Computed values

Calculations on HgAl$_{2}$SiAs$_{4}$ (space group I$\bar{4}$) (temperature: 300) with self-consistent phonons (a learned potential corrected by r2SCAN+rVV10, on DFT's structure as the potential relaxed it when warm) yield a vibrational contribution to the free energy at 300 K by SCPH with an interatomic potential corrected to the r2SCAN level of -10.6 meV per atom, a SCPH phonon entropy S$_{ph}$(300 K) from an ML potential with an r²SCAN correction of 249.6 J/(mol K), a temperature above which the structure is dynamically stable by SCPH with a machine-learning potential corrected to r2SCAN of 0.0 K and a degree of anharmonicity σ at 300 K from SCPH with a machine-learned potential corrected to r2SCAN, neglecting zero-point vibrations of 0.19.

With DFT-r2SCAN, we obtain for Ca4RuZn (space group C2/c) an E$_{hull}$ of 88 meV per atom, an E$_{coh}$ of 2.69 eV/atom, a density of states at the Fermi energy of 0.71 per eV per atom, a γ$_{band}$ of 10.02 mJ/(mol K²) and a theoretical density of 3.09 g/cc.

With DFT-PBEsol, we obtain for B1 lithium bromide (LiBr) an average linear CTE at 300 K of 43.44 10⁻⁶/K, an average Grüneisen parameter at 300 K of 1.916, a heat capacity at constant pressure (300 K) of 50.62 J/(mol K) and an entropy at 298.15 K of 71.88 J/(mol K). Measurements on it find a linear thermal expansion coefficient of 49.8 10⁻⁶/K (300 K), a Grüneisen parameter of 1.88 (NaCl structure, 298 K, thermal expansion data), a heat capacity of 49.059 J/(mol K) (298.15 K, from polynomial fit to data) and a standard entropy of 74.3 J/(mol K) (298 K).

With PBEsol+DMFT, we obtain for Co$_{3}$Ga (space group Pm$\bar{3}$m) (ε$_{biax}$ = +1% in the (001) plane) a coefficient of the T-linear term in the electronic heat capacity of 48.48 mJ/(mol K²).

With PBEsol+DMFT, we obtain for Zr$_{4}$MoN$_{4}$ (space group I4/m) a coefficient of the T-linear term in the electronic heat capacity of 5.994 mJ/(mol K²).

With DFT-r2SCAN, we obtain for SrNiGe$_{2}$ (space group Cmcm) an E$_{hull}$ of 0.0 meV per atom, an E$_{coh}$ of 4.10 eV/atom, a density of states at the Fermi energy of 0.51 per eV per atom, a γ$_{band}$ of 4.80 mJ/(mol K²) and a theoretical density of 6.13 g/cc.

With r2SCAN+rVV10, we obtain for a-Te$_{63}$Si$_{29}$Ga$_{8}$ (remark: a learned potential made the glass) a vibrational entropy at 300 K of 4.92 k_B per atom and a zero-point vibrational energy of 30.4 meV per atom.

With DFT-r2SCAN, we obtain for HfFeGa (space group Amm2) an E$_{hull}$ of 28 meV per atom, an E$_{coh}$ of 5.00 eV/atom, a density of states at the Fermi energy of 0.58 per eV per atom, a γ$_{band}$ of 4.14 mJ/(mol K²), a theoretical density of 10.93 g/cc and a formation enthalpy with spin-orbit coupling of -0.385 eV/atom.

With r2SCAN with the coupling to phonons, we obtain for beta-molybdenum monoboride (spin-orbit: if heavy) a Sommerfeld coefficient γ (r2SCAN, SOC-corrected where applicable) of 3.16 mJ/(mol K²). As measured, MoB (phase not stated) has a Sommerfeld coefficient of 2.32 mJ/(mol K²).

With DFT-r2SCAN, we obtain for CoNi$_{3}$ (space group Pmm2) an E$_{hull}$ of 36 meV per atom, an E$_{coh}$ of 4.65 eV/atom, a density of states at the Fermi energy of 1.32 per eV per atom, a γ$_{band}$ of 12.44 mJ/(mol K²) and a theoretical density of 9.23 g/cc.

With DFT-r2SCAN, we obtain for MoMnPt6 (space group P4/mmm) an E$_{hull}$ of 14 meV per atom, an E$_{coh}$ of 5.77 eV/atom, a density of states at the Fermi energy of 0.54 per eV per atom, a γ$_{band}$ of 10.16 mJ/(mol K²), a theoretical density of 18.09 g/cc and a formation enthalpy with spin-orbit coupling of -0.386 eV/atom.

With PBEsol+DMFT, we obtain for delta-Al$_{3}$Ni$_{2}$ (+2.25% [0001]/[11$\bar{2}$0] shear strain) a coefficient of the T-linear term in the electronic heat capacity of 3.380 mJ/(mol K²).

Calculations on AgBiF$_{4}$ (space group P4/mmm) with r2SCAN, harmonic yield a high-to-low edge ratio of the lowest-lying vibrational band gap at the r2SCAN level (1 if no gap opens) of 1, a r2SCAN ZPE of 33.7 meV per atom and a r2SCAN vibrational entropy at 298 K of 201.6 J/(mol K).

With r2SCAN+rVV10, we obtain for Ag2CdBr5 (space group Cmcm) an E$_{hull}$ of 68 meV per atom, an E$_{coh}$ of 2.44 eV/atom, a density of states at the Fermi energy of 0.32 per eV per atom, a γ$_{band}$ of 5.92 mJ/(mol K²) and a theoretical density of 5.09 g/cc.

With DFT-r2SCAN, we obtain for HfTaB$_{2}$ (space group Amm2) an E$_{hull}$ of 10 meV per atom, an E$_{coh}$ of 7.51 eV/atom, a density of states at the Fermi energy of 0.30 per eV per atom, a γ$_{band}$ of 2.80 mJ/(mol K²), a theoretical density of 13.18 g/cc and a formation enthalpy with spin-orbit coupling of -0.837 eV/atom.

Calculations on TiCrAl$_{6}$ (space group P4/mmm) with PBEsol+DMFT yield a coefficient of the T-linear term in the electronic heat capacity of 108.72 mJ/(mol K²).